Computed values

## Al<sub>15</sub>CrC<sub>12</sub> [R3m], double counting: fixed, bands: r2scan, kelvin: 600
r²SCAN+DMFT at 600 K with a fixed double counting results
magnetic-ion contribution to the states at the poorer edge of the DMFT gap (0 if there is no gap or a wide band sets it): 0.00 %

## RbLiHfF6 [P-31c]
r²SCAN+SOC results
spin splitting of the valence band: 0.00 meV
linear-in-k valence-band spin-splitting parameter: 0.00 eV Å
spin splitting Δ<sub>CB</sub>: 0.00 meV
conduction-band spin-splitting coefficient α: 0.00 eV Å

## In<sub>2</sub>BeSiN<sub>4</sub> [I-42m]
DD-r²SCANH results
calculated VBM–CBM gap: 2.84 eV

## KI [Fm-3m]
MS2 results
polycrystalline shear modulus G: 6.47 GPa
polycrystalline Young's modulus E: 16.5 GPa
orientation-averaged Poisson's ratio: 0.275
elastic stiffness coefficient c<sub>11</sub>: 29.5 GPa
elastic stiffness coefficient c<sub>12</sub>: 3.6 GPa
elastic stiffness coefficient c<sub>13</sub>: 3.6 GPa
experimental value: shear modulus 5.96 GPa, Young's modulus 15 GPa (polycrystal, 298 K), Poisson's ratio 0.282 (298 K, adiabatic, Hill average of single-crystal elastic constants, ultrasonic), C11 27.1 GPa (cubic, single crystal, 300 K), C12 4.3 GPa (rocksalt)

## V<sub>5</sub>SiB<sub>2</sub> (101) surface [I4/mcm], terminated by half a layer of V over V and B
r2SCAN meta-GGA results
surface formation energy: 3.74 J/m^2

## U<sub>3</sub>LiNa<sub>3</sub>S<sub>8</sub> [R-3m]
r2SCAN meta-GGA results
electron band mass: 5.30 m_0

## Sn<sub>2</sub>Rh<sub>3</sub> [P-3m1]
r2SCAN meta-GGA results
electronic density of states at the Fermi level N(E<sub>F</sub>): 0.28 per eV per atom

## CuPt-ordered In<sub>0.5</sub>Ga<sub>0.5</sub>P [R3m]
r2SCAN meta-GGA results
highest linear electro-optical (Pockels) coefficient: 3.46 pm/V
maximum n³r: 105 pm/V
max. EO figure of merit n³r/ε<sub>r</sub> (ε<sub>r</sub> parallel to the field): 8.65 pm/V

## UPb<sub>2</sub>Ag<sub>2</sub>S<sub>6</sub> [C2/m]
r²SCAN+rVV10 results
average Bader volume of Ag: 20.4 Å3
average Bader volume of Pb: 24.3 Å3
average Bader volume of U: 17.4 Å3
average Bader volume of S: 28.0 Å3

## EuVO<sub>8</sub>Se<sub>2</sub> [P-1]
HSE06 hybrid DFT results
calculated smallest direct band-gap energy E<sub>g</sub>,dir: 2.56 eV

## TbBiO3 [R3c]
HSE06 hybrid DFT results
average volume per atom: 16.6 Å^3/atom

## Mo<sub>3</sub>Ti (114) surface [Immm]
r2SCAN meta-GGA results
surface formation energy: 3.05 J/m^2

## ZnGeO3 [Amm2]
DFT (PBEsol) results
calculated minimum direct band gap: 1.383 eV

## Hf<sub>15</sub>Ca<sub>16</sub>TeO<sub>48</sub> [P1]
derived from HSE06, and from the study of self-trapping (r²SCAN, with the carrier's self-interaction removed), with any spin-orbit correction results
calculated separation of the self-trapped hole level from the CBM (any SOC correction included in the gap): 3.13 eV

## Sn<sub>4</sub>Au<sub>3</sub>PdSr<sub>2</sub> [P-4m2], Sn-119 Mossbauer data
r2SCAN meta-GGA results
average isomer shift relative to CaSnO<sub>3</sub> or SnO<sub>2</sub>: 1.99 mm/s

## Mn<sub>2</sub>CaAs<sub>2</sub> [P-3m1]
r2SCAN meta-GGA results
average on-site IFC (Ca): 68 N/m
average on-site IFC (Mn): 101 N/m
average on-site IFC (As): 124 N/m

## GdCaSeS [P4mm]
r²SCAN+SOC results
remark: not the ground state
magnetic moment: 1.77 μB per atom

## CsMoO<sub>6</sub>P [Fddd]
r2SCAN meta-GGA results
occupation n_5p per Cs atom: 6.0
band center ε_5p − E<sub>VBM</sub> of occupied Cs states: -5.55 eV
occupation n_4d per Mo atom: 3.4
band center ε_4d − E<sub>VBM</sub> of occupied Mo states: -4.00 eV
occupation n_3p per P atom: 1.0
band center ε_3p − E<sub>VBM</sub> of occupied P states: -4.98 eV

## Cr<sub>3</sub>Li<sub>2</sub>SbO<sub>8</sub> [P6<sub>3</sub>mc]
r²SCAN+U results
incompressibility: 164 GPa

## BiLuTe<sub>3</sub> [R3m]
HSE06+D3 results
calculated smallest direct band-gap energy E<sub>g</sub>,dir: 1.23 eV
density: 8.11 g/cc
energy above the convex hull of competing phases: 20 meV per atom

## cesium fluorochromate [Cc]
r2SCAN meta-GGA results
electric field gradient V<sub>zz</sub> at Cs: -3.22 ×10²¹ V/m²
η<sub>Q</sub>(Cs): 0.08
Cs quadrupolar coupling magnitude: 0.267 MHz
highest nuclear quadrupole resonance frequency of cesium: 0.057 MHz
electric field gradient V<sub>zz</sub> at Cr: 4.82 ×10²¹ V/m²
η<sub>Q</sub>(Cr): 0.14

## Al<sub>2</sub>ZnZr [P4/mmm], cell parameters taken from ZrAuAl<sub>2</sub>
HSE06 hybrid DFT results
lowest Γ-point phonon frequency excluding acoustic modes (imaginary reported as negative): 141.6 cm⁻¹

## PtCu2 [C2/m]
r2SCAN meta-GGA results
imaginary part of the interband dielectric function at 3 eV: 11
imaginary part of the interband dielectric function at 5 eV: 5.2

## Cu<sub>3</sub>Pd<sub>2</sub>Sr (10-11) surface [P6/mmm], terminated by half a layer of Cu over Pd
r2SCAN meta-GGA results
work function φ: 3.84 eV